Calculated properties

crystal  space group  system  functional  remark  result  expt.
hexagonal yttrium disilicide  -  Ti replacing Si, 1/24 substitution  r2SCAN meta-GGA  -  DOS near EF (about ±0.4 eV) 0.493 states/eV per atom  -
Cs4CrCl6  No. 128  -  r2SCAN+U+rVV10  -  closest Cr–Cl contact distance 2.39 angstrom; closest Cs–Cl contact distance 3.39 angstrom  -
MgCu3Al2  No. 123  -  r2SCAN meta-GGA  -  N(EF) 0.23 per eV per atom  -
CsTlCaO3  No. 63  -  r2SCAN0  -  total (electronic + ionic) dielectric constant 11.5  -
RbThReN4  No. 11  -  r2SCAN meta-GGA  -  hole effective mass at 2° from the a axis 3.5 m0; mh* along b 5.3 m0; hole effective mass mh* at 2° from the (001) normal 39 m0  -
C2H8Cl2CoN4S2  Cc  -  r2SCAN+rVV10  -  Weiss temperature θW -0.87 K  -
Zr2Pt9Al  No. 123  -  r2SCAN meta-GGA  -  closest Pt–Al contact distance 2.76 angstrom; dNN(Pt–Pt) 2.76 angstrom; closest Zr–Pt contact distance 2.82 angstrom  -
LaPtAs  No. 109  (110) biaxial strain, ε∥ = +3%, ε⊥ = 0  OFR2  -  DOS near EF (about ±0.2 eV) 0.468 states/eV per atom; elastic strain energy 30.67 meV atom⁻¹; average in-plane stress (σxx + σyy)/2 (tensile > 0) 6.979 GPa  -
Ba3Rh(CN)3  No. 176  temp. 300 K  r2SCAN meta-GGA  -  size of cubic forces relative to harmonic forces in per cent for classical thermal motion 19  -
Ca2LaInSi  No. 107  -  PET-MAD-S 1.6 (machine-learned potential)  without LO-TO splitting  ω_max(Γ) 315 cm-1  -
GaSF  No. 160  2D form, number of layers: 1  r2SCAN+D3(BJ)  doubtful  surface electron affinity χ 3.25 eV  -
(100)-oriented SrPd4Bi2 surface  No. 136  film 12.3 angstroms in thickness  r2SCAN+SOC  doubtful  DOS near EF (about ±0.2 eV) 0.539 states/eV per atom  -
LaRhPdGe2  No. 129  -  r2SCAN meta-GGA  -  ρλ figure of merit along the worst transport axis 28.9 ×10⁻¹⁶ Ω m²  -
RbMnScF6  No. 149  -  HSE06 hybrid DFT  -  max abs(m) in Mn atomic spheres 4.29 μB  -
(111)-oriented NaCl-type scandium monoantimonide surface  -  terminated by a half layer of Sb over Sc  r2SCAN+rVV10  -  work function 5.21 eV  -
Ca3Ga2As4  No. 15  -  r2SCAN meta-GGA  -  energy above the convex hull 11 meV atom⁻¹; cohesive energy of the solid 3.63 eV/atom; ρ 4.25 g/cc  -
HfTiInC  No. 164  -  r2SCAN meta-GGA  -  C_abs/V of a small sphere in water (400–700 nm) 15 μm²/μm³; C_abs/V of a small sphere in water (700–1350 nm) 5.2 μm²/μm³  -
parageorgbokiite (Cu5O2(SeO3)2Cl2)  -  -  HSE06 hybrid DFT  -  theoretical minimum direct band gap 3.31 eV  -
Rb2Li2PdO4  No. 12  -  HSE06 hybrid DFT  -  theoretical E_gap 2.41 eV  -
TiB12  Fm-3m  on the lattice of HfB12  HSE06 hybrid DFT  -  theoretical E_gap 0.00 eV  -
BiCuS2  No. 62  electron carriers  HSE06+SOC  -  thermoelectric power at 300 K and a carrier density of 1e+18 cm⁻³ -532 μV/K; thermoelectric power at 300 K and a carrier density of 1e+19 cm⁻³ -339 μV/K; thermoelectric power at 300 K and a carrier density of 1e+20 cm⁻³ -184 μV/K; thermoelectric power at 300 K and a carrier density of 1e+21 cm⁻³ -86 μV/K  -
DyBiV2O8  No. 119  -  r2SCAN meta-GGA  -  theoretical E_gap 0.72 eV  DyBiV2O8 (alloy, I41/amd): band gap 2.66 eV (diffuse reflectance)
TlPdAuCl6  No. 8  -  r2SCAN+rVV10  -  closest Pd–Cl contact distance 2.27 angstrom; closest Au–Cl contact distance 2.28 angstrom; closest Tl–Cl contact distance 3.08 angstrom  -
HgBeTe2  No. 122  -  r2SCAN+rVV10  -  root-mean-square displacement of mercury along the c axis at 298 K 0.161 angstrom; u_rms,⊥c(Hg, 298 K) 0.143 angstrom; root-mean-square displacement of beryllium along the c axis at 298 K 0.115 angstrom; u_rms,⊥c(Be, 298 K) 0.116 angstrom; root-mean-square displacement of tellurium along the c axis at 298 K 0.109 angstrom; u_rms,⊥c(Te, 298 K) 0.105 angstrom  -